Simulation summary

| formula | space group | system | functional | remark | result | experiment |
|---|---|---|---|---|---|---|
| alpha-BaCu2Se2 | - | - | r2SCAN+rVV10 | - | mass per unit volume 6.59 g/cm^3; signed distance to the hull of all other phases (positive above) -6 meV atom⁻¹; cohesive energy 4.24 eV atom⁻¹ | - |
| sodium bismuth selenide NaBiSe2 | R-3m | fixed NaInSe2 cell | PBE | - | effective mass of electrons 0.17 m₀ | - |
| iridium oxide IrO2 | P4_2/mnm | under 12 GPa | LDA | - | near-Fermi-level density of states (DOS, window half-width ≈ 0.2 eV) 0.429 states/eV per atom | - |
| lithium copper arsenide Li2CuAs | F-43m | - | r2SCAN+rVV10 | - | static ε_r 22 | - |
| barium chromium ruthenium oxide Ba2CrRuO6 | P-3m1 | - | r2SCAN | - | V/N 13 Å³ per atom | - |
| sodium gold fluoride NaAuF4 | I4_1/a | - | r2SCAN | - | ΔE_f -1.8 eV atom⁻¹ | - |
| cubic BaF2 | Fm-3m | - | GLLB-SC | - | effective mass of electrons 0.52 m₀ | - |
| Hf2SnGeO8 | Pm | - | SCAN | doubtful: it includes the strain energy of another functional's geometry | alloy formation enthalpy from the P21/m parent compounds HfSnO4 and HfGeO4 44.13 meV atom⁻¹ | - |
| RbNa2Au3Bi2 intermetallic | R-3m | - | r2SCAN+rVV10 | - | net spin moment 0.0 Bohr magnetons per atom | - |
| cadmium hafnium chloride CdHfCl6 | P-31c | - | HSE06+D3 | - | net spin moment 0.0 Bohr magnetons per atom | - |
| lanthanum iridium phosphide LaIrP | P6_3/mmc | - | r2SCAN | - | mass per unit volume 9.62 g/cm^3; cohesive energy 6.11 eV atom⁻¹; D(E_F) 0.806 per eV per atom | - |
| BC8N | Pm | - | r2SCAN+rVV10 | - | layer exfoliation energy 22.5 meV Å⁻²; isolated-layer ionization energy IE (work function if metallic) 4.13 eV; areal magnetization of an isolated monolayer 0 μB per nm²; calculated band gap increase from bulk to freestanding monolayer 0.00 eV; vacuum level difference across the freestanding monolayer 0.00 eV | - |
| In3Pb intermetallic | R-3m | - | PBEsol with the coupling to phonons | - | γ 9.48 mJ/(mol K²) | - |
| ruthenium germanide Ru3Ge | Pm-3m | - | PBEsol | - | V/N 14 Å³ per atom | - |
| lithium palladium silicide LiPd2Si | Fm-3m | - | r2SCAN | - | volume-normalized absorption cross-section of a small spherical particle in water, averaged over λ = 700–1350 nm 2.1 μm² per μm³; volume-normalized absorption cross-section of a small spherical particle in water, averaged over λ = 400–700 nm 39.9 μm² per μm³ | - |
| Li2Si2O5 | Ccc2 | - | r2SCAN | - | G-modulus 53 GPa; E 130 GPa | Young's modulus = 122 GPa (polycrystal, 295 K, ultrasonic resonance); Li2Si2O5 (amorphous): shear modulus = 30 GPa |
| YZnGa intermetallic | P-6m2 | - | r2SCAN | - | calculated band gap E_g 0.0 eV | - |
| gadolinium nickel germanide GdNiGe | Pnma | - | r2SCAN | - | largest local moment 7.07 μ_B; magnetization 0.00 T; absolute value of the spin polarization at E_F 0.0 %; min(E_non-FM) − E_FM -6 meV per magnetic atom | - |
| GaAlNAs | R3m | - | LDA | - | ΔE_f -0.4 eV atom⁻¹ | - |
| cadmium sulfide CdS | P6_3mc | - | BLYP | - | calculated minimum direct band gap 1.104 eV | CdS (zincblende, F-43m): band gap = 2.53 eV (0 K, direct) |
| lutetium mercury sulfide Lu2HgS4 | Fd-3m | - | PBEsol | - | VRH shear modulus G 23.23 GPa; VRH Young's modulus 62.98 GPa; second-order elastic constant C11 92.39 GPa; second-order elastic constant C12 62.59 GPa; second-order elastic constant C44 31.29 GPa | - |
| delafossite CuInO2 | - | under 9 GPa | PBEsol | - | V/N 13 Å³ per atom | CuInO2 (R-3m) at ambient pressure: volume = 13.60 Å³/atom (diffraction) |
| lithium vanadium oxide Li5V3O8 | F222 | - | r2SCAN+rVV10 | - | mass per unit volume 3.95 g/cm^3; cohesive energy 5.41 eV atom⁻¹ | - |
| K2Sn2Ge2O7 | P-3m1 | - | r2SCAN | - | ΔE_f -1.8 eV atom⁻¹ | - |